Simulation summary

## trigonal magnesium antimonide (Mg3Sb2)
GGA-PBEsol results
lowest optical phonon frequency at Γ (imaginary shown as negative): 73.59 cm⁻¹
coefficient of linear expansion at 300 K averaged over the three principal axes: 17.39 ppm/°C
α<sub>⊥c</sub>(300 K): 16.41 ppm/°C
c-axis coefficient of thermal expansion (CTE) at 300 K: 19.36 ppm/°C
overall Grueneisen parameter (T = 300 K): 1.548
constant-pressure heat capacity (Cp) at 300 K: 121.25 J/(mol K)
measured: linear thermal expansion coefficient = 22.3 10⁻⁶/K (polycrystal, 300 to 773 K, dilatometry), linear thermal expansion coefficient = 18.8 10⁻⁶/K (trigonal, CaAl2Si2-type, in the basal plane, 299 to 770 K, multi-temperature synchrotron powder XRD), linear thermal expansion coefficient = 24.2 10⁻⁶/K (trigonal, CaAl2Si2-type, along c, 299 to 770 K, multi-temperature synchrotron powder XRD), heat capacity = 120 J/(mol K) (290 to 373 K)

## tetragonal Ga<sub>2</sub>InAs<sub>2</sub>Sb (space group I-4m2, tetragonal)
GGA-PBEsol results
lowest optical phonon frequency at Γ (imaginary shown as negative): 52.14 cm⁻¹
coefficient of linear expansion at 300 K averaged over the three principal axes: 6.126 ppm/°C
overall Grueneisen parameter (T = 300 K): 0.714
constant-pressure heat capacity (Cp) at 300 K: 142.50 J/(mol K)
entropy at 298.15 K: 223.62 J/(mol K)

## AlB2-type zirconium diboride (ZrB2)
GGA-PBEsol results
lowest optical phonon frequency at Γ (imaginary shown as negative): 461.9 cm⁻¹
coefficient of linear expansion at 300 K averaged over the three principal axes: 4.671 ppm/°C
α<sub>⊥c</sub>(300 K): 4.061 ppm/°C
c-axis coefficient of thermal expansion (CTE) at 300 K: 5.892 ppm/°C
overall Grueneisen parameter (T = 300 K): 1.333
constant-pressure heat capacity (Cp) at 300 K: 48.21 J/(mol K)
measured: linear thermal expansion coefficient = 6 10⁻⁶/K (polycrystal, 298 to 1273 K), linear thermal expansion coefficient = 6.8 10⁻⁶/K (hexagonal, in the basal plane, 298 to 1273 K), linear thermal expansion coefficient = 5.9 10⁻⁶/K (along c, 300 K, high-temperature X-ray powder diffraction), heat capacity = 48.24 J/(mol K) (298.15 K, adiabatic calorimetry)

## In2AlPSb2 (space group I-4m2)
GGA-PBEsol results
lowest optical phonon frequency at Γ (imaginary shown as negative): 46.27 cm⁻¹
coefficient of linear expansion at 300 K averaged over the three principal axes: 4.709 ppm/°C
overall Grueneisen parameter (T = 300 K): 0.573
constant-pressure heat capacity (Cp) at 300 K: 139.98 J/(mol K)
entropy at 298.15 K: 221.22 J/(mol K)

## Heusler MgNi2In (space group Fm-3m)
GGA-PBEsol results
lowest optical phonon frequency at Γ (imaginary shown as negative): 139.0 cm⁻¹
coefficient of linear expansion at 300 K averaged over the three principal axes: 14.57 ppm/°C
overall Grueneisen parameter (T = 300 K): 1.919
constant-pressure heat capacity (Cp) at 300 K: 97.32 J/(mol K)
entropy at 298.15 K: 132.12 J/(mol K)

## KNaTe (space group P4/nmm)
PET-OMAD-S (machine-learned potential) results
lowest optical phonon frequency at Γ (imaginary shown as negative): 56.71 cm⁻¹
coefficient of linear expansion at 300 K averaged over the three principal axes: 31.51 ppm/°C
α<sub>⊥c</sub>(300 K): 35.08 ppm/°C
c-axis coefficient of thermal expansion (CTE) at 300 K: 24.38 ppm/°C
overall Grueneisen parameter (T = 300 K): 1.323
constant-pressure heat capacity (Cp) at 300 K: 75.81 J/(mol K)

## hexagonal Na3Sb (space group P63/mmc)
GGA-PBEsol results
lowest optical phonon frequency at Γ (imaginary shown as negative): 46.49 cm⁻¹
coefficient of linear expansion at 300 K averaged over the three principal axes: 25.85 ppm/°C
α<sub>⊥c</sub>(300 K): 30.66 ppm/°C
c-axis coefficient of thermal expansion (CTE) at 300 K: 16.24 ppm/°C
overall Grueneisen parameter (T = 300 K): 1.152
constant-pressure heat capacity (Cp) at 300 K: 99.28 J/(mol K)

## trigonal SrGaSiH (space group P3m1, trigonal)
PET-OMAD-S (machine-learned potential) results
lowest optical phonon frequency at Γ (imaginary shown as negative): 127.7 cm⁻¹
coefficient of linear expansion at 300 K averaged over the three principal axes: 17.73 ppm/°C
α<sub>⊥c</sub>(300 K): 6.311 ppm/°C
c-axis coefficient of thermal expansion (CTE) at 300 K: 40.58 ppm/°C
overall Grueneisen parameter (T = 300 K): 1.484
constant-pressure heat capacity (Cp) at 300 K: 77.20 J/(mol K)

## cubic LiIrGa<sub>2</sub> (space group Fm-3m, cubic)
LDA results
lowest optical phonon frequency at Γ (imaginary shown as negative): 155.1 cm⁻¹
coefficient of linear expansion at 300 K averaged over the three principal axes: 12.22 ppm/°C
overall Grueneisen parameter (T = 300 K): 1.920
constant-pressure heat capacity (Cp) at 300 K: 93.76 J/(mol K)
entropy at 298.15 K: 130.60 J/(mol K)

## tetragonal RuIr (space group P4/mmm, tetragonal)
PET-OMAD-S (machine-learned potential) results
lowest optical phonon frequency at Γ (imaginary shown as negative): 163.4 cm⁻¹
coefficient of linear expansion at 300 K averaged over the three principal axes: 6.508 ppm/°C
α<sub>⊥c</sub>(300 K): 6.360 ppm/°C
c-axis coefficient of thermal expansion (CTE) at 300 K: 6.804 ppm/°C
overall Grueneisen parameter (T = 300 K): 2.352
constant-pressure heat capacity (Cp) at 300 K: 47.84 J/(mol K)

## ruarsite (RuAsS)
PET-OMAD-S (machine-learned potential) results
lowest optical phonon frequency at Γ (imaginary shown as negative): 133.6 cm⁻¹
coefficient of linear expansion at 300 K averaged over the three principal axes: 6.344 ppm/°C
overall Grueneisen parameter (T = 300 K): 1.304
constant-pressure heat capacity (Cp) at 300 K: 66.00 J/(mol K)
entropy at 298.15 K: 69.81 J/(mol K)

## tetragonal CSi<sub>5</sub> (space group I-4m2, tetragonal)
PET-OMAD-S (machine-learned potential) results
lowest optical phonon frequency at Γ (imaginary shown as negative): 131.8 cm⁻¹
coefficient of linear expansion at 300 K averaged over the three principal axes: 1.436 ppm/°C
overall Grueneisen parameter (T = 300 K): 0.254
constant-pressure heat capacity (Cp) at 300 K: 112.92 J/(mol K)
entropy at 298.15 K: 106.20 J/(mol K)

## Ba2AlTaO6 (space group Fm-3m)
GGA-PBEsol results
lowest optical phonon frequency at Γ (imaginary shown as negative): 135.2 cm⁻¹
coefficient of linear expansion at 300 K averaged over the three principal axes: 8.280 ppm/°C
overall Grueneisen parameter (T = 300 K): 1.673
constant-pressure heat capacity (Cp) at 300 K: 199.9 J/(mol K)
entropy at 298.15 K: 201.8 J/(mol K)

## hexagonal ZrMoC<sub>2</sub> (space group P-6m2, hexagonal)
GGA-PBEsol results
lowest optical phonon frequency at Γ (imaginary shown as negative): 185.7 cm⁻¹
coefficient of linear expansion at 300 K averaged over the three principal axes: 5.061 ppm/°C
α<sub>⊥c</sub>(300 K): 5.189 ppm/°C
c-axis coefficient of thermal expansion (CTE) at 300 K: 4.805 ppm/°C
overall Grueneisen parameter (T = 300 K): 1.652
constant-pressure heat capacity (Cp) at 300 K: 73.12 J/(mol K)

## tetragonal YRu<sub>2</sub>P<sub>2</sub> (space group I4/mmm, tetragonal)
PET-OMAD-S (machine-learned potential) results
lowest optical phonon frequency at Γ (imaginary shown as negative): 127.0 cm⁻¹
coefficient of linear expansion at 300 K averaged over the three principal axes: 9.455 ppm/°C
overall Grueneisen parameter (T = 300 K): 1.930
constant-pressure heat capacity (Cp) at 300 K: 112.60 J/(mol K)
entropy at 298.15 K: 132.80 J/(mol K)

## MgAgSb (space group F-43m), at 3 GPa
PET-OMAD-S (machine-learned potential) results
lowest optical phonon frequency at Γ (imaginary shown as negative): 146.2 cm⁻¹
coefficient of linear expansion at 300 K averaged over the three principal axes: 17.11 ppm/°C
overall Grueneisen parameter (T = 300 K): 2.135
constant-pressure heat capacity (Cp) at 300 K: 73.92 J/(mol K)
entropy at 298.15 K: 115.83 J/(mol K)
measured: MgAgSb (F-43m) at ambient pressure: linear thermal expansion coefficient = 21 10⁻⁶/K (300 to 693 K, high-temperature powder X-ray diffraction)

## CuAu-ordered Ga<sub>2</sub>PAs (space group P-4m2, tetragonal)
GGA-PBEsol results
lowest optical phonon frequency at Γ (imaginary shown as negative): 83.79 cm⁻¹
coefficient of linear expansion at 300 K averaged over the three principal axes: 5.582 ppm/°C
α<sub>⊥c</sub>(300 K): 5.658 ppm/°C
c-axis coefficient of thermal expansion (CTE) at 300 K: 5.430 ppm/°C
overall Grueneisen parameter (T = 300 K): 0.728
constant-pressure heat capacity (Cp) at 300 K: 90.64 J/(mol K)
measured: GaP0.5As0.5 (alloy, F-43m): linear thermal expansion coefficient = 5.91 10⁻⁶/K (lattice constant measurements)

## monoclinic lanthanum niobate (LaNbO4)
GGA-PBEsol results
lowest optical phonon frequency at Γ (imaginary shown as negative): 112.3 cm⁻¹
coefficient of linear expansion at 300 K averaged over the three principal axes: 10.87 ppm/°C
overall Grueneisen parameter (T = 300 K): 1.712
constant-pressure heat capacity (Cp) at 300 K: 119.04 J/(mol K)
entropy at 298.15 K: 124.26 J/(mol K)
measured: linear thermal expansion coefficient = 14 10⁻⁶/K (fergusonite, 298 to 773 K, undoped, on cooling, dilatometry)

## cubic strontium fluoride (SrF2)
GGA-PBEsol results
lowest optical phonon frequency at Γ (imaginary shown as negative): 216.5 cm⁻¹
coefficient of linear expansion at 300 K averaged over the three principal axes: 17.89 ppm/°C
overall Grueneisen parameter (T = 300 K): 1.683
constant-pressure heat capacity (Cp) at 300 K: 69.81 J/(mol K)
entropy at 298.15 K: 82.05 J/(mol K)
measured: linear thermal expansion coefficient = 17.5 10⁻⁶/K (270 K, interferometry), Grüneisen parameter = 1.65 (high-temperature value, thermal expansion), heat capacity = 69.84 J/(mol K) (fluorite, 298 K), standard entropy = 82.1 J/(mol K) (298 K)

## CaAl2Si2-type BaCd<sub>2</sub>As<sub>2</sub>
GGA-PBEsol results
lowest optical phonon frequency at Γ (imaginary shown as negative): 54.87 cm⁻¹
coefficient of linear expansion at 300 K averaged over the three principal axes: 14.30 ppm/°C
α<sub>⊥c</sub>(300 K): 12.05 ppm/°C
c-axis coefficient of thermal expansion (CTE) at 300 K: 18.80 ppm/°C
overall Grueneisen parameter (T = 300 K): 1.463
constant-pressure heat capacity (Cp) at 300 K: 123.55 J/(mol K)

## ScYGaN3 (space group P3m1)
PET-OMAD-S (machine-learned potential) results
lowest optical phonon frequency at Γ (imaginary shown as negative): 93.81 cm⁻¹
coefficient of linear expansion at 300 K averaged over the three principal axes: 11.07 ppm/°C
α<sub>⊥c</sub>(300 K): 11.01 ppm/°C
c-axis coefficient of thermal expansion (CTE) at 300 K: 11.20 ppm/°C
overall Grueneisen parameter (T = 300 K): 2.160
constant-pressure heat capacity (Cp) at 300 K: 122.64 J/(mol K)

## orthorhombic LaPd (space group Cmcm, orthorhombic)
GGA-PBEsol results
lowest optical phonon frequency at Γ (imaginary shown as negative): 67.85 cm⁻¹
coefficient of linear expansion at 300 K averaged over the three principal axes: 11.88 ppm/°C
overall Grueneisen parameter (T = 300 K): 1.575
constant-pressure heat capacity (Cp) at 300 K: 50.98 J/(mol K)
entropy at 298.15 K: 96.86 J/(mol K)

## tetragonal In<sub>3</sub>P<sub>2</sub>N (space group I-4m2, tetragonal)
PET-OMAD-S (machine-learned potential) results
lowest optical phonon frequency at Γ (imaginary shown as negative): 56.45 cm⁻¹
coefficient of linear expansion at 300 K averaged over the three principal axes: 5.136 ppm/°C
overall Grueneisen parameter (T = 300 K): 0.749
constant-pressure heat capacity (Cp) at 300 K: 132.00 J/(mol K)
entropy at 298.15 K: 178.02 J/(mol K)

## Heusler ScPd<sub>2</sub>In
GGA-PBEsol results
lowest optical phonon frequency at Γ (imaginary shown as negative): 97.05 cm⁻¹
coefficient of linear expansion at 300 K averaged over the three principal axes: 13.48 ppm/°C
overall Grueneisen parameter (T = 300 K): 2.332
constant-pressure heat capacity (Cp) at 300 K: 100.16 J/(mol K)
entropy at 298.15 K: 158.16 J/(mol K)

## CaAl2Si2-type BaMg<sub>2</sub>As<sub>2</sub>
PET-OMAD-S (machine-learned potential) results
lowest optical phonon frequency at Γ (imaginary shown as negative): 91.12 cm⁻¹
coefficient of linear expansion at 300 K averaged over the three principal axes: 13.34 ppm/°C
α<sub>⊥c</sub>(300 K): 14.49 ppm/°C
c-axis coefficient of thermal expansion (CTE) at 300 K: 11.04 ppm/°C
overall Grueneisen parameter (T = 300 K): 1.258
constant-pressure heat capacity (Cp) at 300 K: 119.65 J/(mol K)

## rhombohedral RbYS<sub>2</sub> (space group R-3m, rhombohedral)
PET-OMAD-S (machine-learned potential) results
lowest optical phonon frequency at Γ (imaginary shown as negative): 75.62 cm⁻¹
coefficient of linear expansion at 300 K averaged over the three principal axes: 17.00 ppm/°C
α<sub>⊥c</sub>(300 K): 14.11 ppm/°C
c-axis coefficient of thermal expansion (CTE) at 300 K: 22.78 ppm/°C
overall Grueneisen parameter (T = 300 K): 1.528
constant-pressure heat capacity (Cp) at 300 K: 96.32 J/(mol K)

## scheelite-type barium molybdate (BaMoO4) (space group I4<sub>1</sub>/a, tetragonal), at 12 GPa
GGA-PBEsol results
lowest optical phonon frequency at Γ (imaginary shown as negative): 57.11 cm⁻¹
coefficient of linear expansion at 300 K averaged over the three principal axes: 5.176 ppm/°C
overall Grueneisen parameter (T = 300 K): 0.753
constant-pressure heat capacity (Cp) at 300 K: 113.64 J/(mol K)
entropy at 298.15 K: 135.24 J/(mol K)
measured: BaMoO4 (I41/a) at ambient pressure: linear thermal expansion coefficient = 8.53 10⁻⁶/K (powder, 298 to 1273 K, high-temperature X-ray diffraction), heat capacity = 114.7 J/(mol K) (298 K), standard entropy = 33 cal/(mol K) (298 K)

## cubic LiAg<sub>2</sub>Al (space group Fm-3m, cubic)
GGA-PBEsol results
lowest optical phonon frequency at Γ (imaginary shown as negative): 106.3 cm⁻¹
coefficient of linear expansion at 300 K averaged over the three principal axes: 19.00 ppm/°C
overall Grueneisen parameter (T = 300 K): 1.971
constant-pressure heat capacity (Cp) at 300 K: 94.64 J/(mol K)
entropy at 298.15 K: 132.52 J/(mol K)

## trigonal CdZnS<sub>2</sub> (space group P3m1, trigonal)
PET-OMAD-S (machine-learned potential) results
lowest optical phonon frequency at Γ (imaginary shown as negative): 53.51 cm⁻¹
coefficient of linear expansion at 300 K averaged over the three principal axes: 5.454 ppm/°C
α<sub>⊥c</sub>(300 K): 5.668 ppm/°C
c-axis coefficient of thermal expansion (CTE) at 300 K: 5.027 ppm/°C
overall Grueneisen parameter (T = 300 K): 0.618
constant-pressure heat capacity (Cp) at 300 K: 91.88 J/(mol K)

## tetragonal MgHg<sub>2</sub>Te<sub>3</sub> (space group I-4m2, tetragonal)
GGA-PBEsol results
lowest optical phonon frequency at Γ (imaginary shown as negative): 21.27 cm⁻¹
coefficient of linear expansion at 300 K averaged over the three principal axes: 4.549 ppm/°C
overall Grueneisen parameter (T = 300 K): 0.460
constant-pressure heat capacity (Cp) at 300 K: 145.26 J/(mol K)
entropy at 298.15 K: 291.30 J/(mol K)

## PdZnF6 (space group R-3)
GGA-PBEsol results
lowest optical phonon frequency at Γ (imaginary shown as negative): 136.0 cm⁻¹
overall Grueneisen parameter (T = 300 K): 0.706
constant-pressure heat capacity (Cp) at 300 K: 166.64 J/(mol K)
entropy at 298.15 K: 186.64 J/(mol K)

## Be (space group P63/mmc), at 1.5 GPa
PET-OMAD-S (machine-learned potential) results
lowest optical phonon frequency at Γ (imaginary shown as negative): 472.5 cm⁻¹
coefficient of linear expansion at 300 K averaged over the three principal axes: 11.42 ppm/°C
α<sub>⊥c</sub>(300 K): 12.45 ppm/°C
c-axis coefficient of thermal expansion (CTE) at 300 K: 9.360 ppm/°C
overall Grueneisen parameter (T = 300 K): 1.307
constant-pressure heat capacity (Cp) at 300 K: 15.66 J/(mol K)
measured: Be (A3, P63/mmc) at ambient pressure: linear thermal expansion coefficient = 11 10⁻⁶/K (single crystal, along c); Be (P63/mmc) at ambient pressure: Grüneisen parameter = 1.17; Be (hcp, P63/mmc) at ambient pressure: linear thermal expansion coefficient = 12.3 10⁻⁶/K (in the basal plane, 293 K), heat capacity = 17 J/(mol K) (293 K); Be (hexagonal, P63/mmc) at ambient pressure: linear thermal expansion coefficient = 12 10⁻⁶/K